wadeite-type K$_{2}$Si$_{4}$O$_{9}$, electrons in the conduction band by HSE06 with spin–orbit coupling -> Seebeck coefficient at 600 K (doping 1e+18 per cm³) -483 μV/K, Seebeck coefficient at 600 K (doping 1e+19 per cm³) -287 μV/K, Seebeck coefficient at 600 K (doping 1e+20 per cm³) -116 μV/K
Al$_{5}$P$_{2}$As$_{2}$Sb (space group No. 160) by r²SCAN -> lattice constant a 4.024 Å, lattice constant c 49.46 Å, density 3.365 g/cm³, mean distance to the nearest neighbour 2.431 Å
CaSnSb (space group No. 129) by r²SCAN+rVV10 -> reflectance (450 nm) 39 %, reflectance (550 nm) 46 %, reflectance (633 nm) 47 %, reflectance (650 nm) 48 %
Ag$_{2}$ZnCoF$_{6}$ (space group No. 14) by r²SCAN+U -> volume 12.5 Å³/atom
K8As2Te (space group R-3m), temperature: 600, bands: hse06, carriers: electrons, doping: 19 by strained cells' stresses (r²SCAN+rVV10) -> longitudinal modulus, as AMSET was given it 26 GPa
YRu$_{2}$P$_{2}$ (space group No. 139) by PBEsol -> lowest optical phonon at the zone centre (negative if imaginary) 114.7 cm⁻¹
Li$_{3}$AgCl$_{4}$ (space group No. 31) by r²SCAN -> density 2.57 g/cm³, energy above competing phases 12 meV/atom, cohesive energy 3.30 eV/atom
IrH2Br6 (space group C2/c) by r²SCAN+rVV10 -> formation energy -0.24 eV/atom
strontianite (SrCO$_{3}$) (space group No. 62), evaluated at temperature T = 300 K by r²SCAN -> frequency below which heat is carried (50%) 70 cm-1
ordered Sr$_{0.5}$Ca$_{1.5}$Ge (space group No. 26), missing Ca atom, 2b lattice site, (x, y, z) = (0.5, 0.18, 0.67), growth limit where this defect forms most easily by r²SCAN with HSE06 band edges (remark: further charges may be stable) -> formation energy with Fermi level in mid gap 1.29 eV
TaMoRhPt (space group Pmmm) by r²SCAN -> elastic constant (C44) 178 GPa, elastic constant (C55) 181 GPa, elastic constant (C66) 228 GPa
MgHf$_{2}$In (space group No. 225) by LDA -> lowest optical phonon at the zone centre (negative if imaginary) 102.3 cm⁻¹
CeTm$_{2}$O$_{4}$ (space group No. 62) by r²SCAN+U -> density 9.44 g/cm³, energy above competing phases 100 meV/atom
Ba3V2O8 (space group R-3m), +2% biaxial strain in the (0001) plane, other dimensions held by HSE06 -> calculated smallest direct gap 5.562 eV, mean in-plane stress, positive in tension 2.843 GPa [experiment: unstrained Ba3V2O8 (R-3m): optical gap 3.57 eV (powder, diffuse reflectance edge)]
LaNiCuP$_{2}$ (space group No. 119) by r²SCAN -> field gradient Vzz (La) 1.97 ×10²¹ V/m², field gradient's asymmetry (La) 0.00, quadrupole coupling size (La) 9.81 MHz, highest NQR line (La) 2.10 MHz, field gradient Vzz (Ni) 1.33 ×10²¹ V/m², field gradient's asymmetry (Ni) 0.00
Ca$_{2}$PdSe (space group No. 166) by HSE06 -> calculated smallest direct gap 0.560 eV